DFT results

formula; space group; case; theory; remark; result; measured
I6 Po1 Rb2; I4/m; -; DFT-PBEsol; without LO-TO splitting; top optical phonon 139 cm-1; -
Sc-Pd-Pt compound ScPd₅Pt₆; Immm; -; DFT-r2SCAN; -; "electrons per atom (filled shells, Sc 3d) 1.8; band centre from the Fermi level (filled shells, Sc 3d) -3.00 eV; electrons per atom (filled shells, Pd 4d) 9.3; band centre from the Fermi level (filled shells, Pd 4d) -2.75 eV; electrons per atom (filled shells, Pt 5d) 9.0; band centre from the Fermi level (filled shells, Pt 5d) -3.10 eV"; -
Au-Zn compound AuZn₅; P2₁/m; -; DFT-r2SCAN; -; volume 15.0 Å³/atom; -
Mn-Ga compound MnGa₄; Im3̄m; +3% shear strain between [110] and [001]; DFT-r2SCAN; not the ground state; "density of states within about 0.2 eV of the Fermi level 0.283 states/eV per atom; spin polarisation near the Fermi level 68.29 %; largest spin moment on one atom 1.142 μB; energy relative to the unstrained cell 3.434 meV/atom; shear stress 2.165 GPa"; MnGa4 (Im-3m): ordered moment = 0.8 μB (for Mn, at 1.5 K, by neutron powder diffraction, on a polycrystal)
molybdenum iron aluminum silicide (MoFe₃Al₆Si₂); P4/nmm; (110) face; DFT-r2SCAN; -; surface energy 1.67 J/m2; -
zinc vanadium oxide (Zn₂VO₄); C2/m; -; r2SCAN+U; -; site moments (V) 0.82 μB; -
As1 Ga3 In1 Sb3; Pm; germanium-on-antimony substitution (GeSb) (site 2 of 3), 1 in 12; DFT-HSE06; -; calculated gap between filled and empty levels 0.000 eV; -
O4 Se1 Yb1; Cmcm; -; DFT-r2SCAN; -; "states at the Fermi level per eV per atom of its element (Yb 5d) 0.004; states at the Fermi level per eV per atom of its element (Yb 4f) 2.98; states at the Fermi level per eV per atom of its element (Se 4p) 0.002; states at the Fermi level per eV per atom of its element (O 2p) 0.005"; -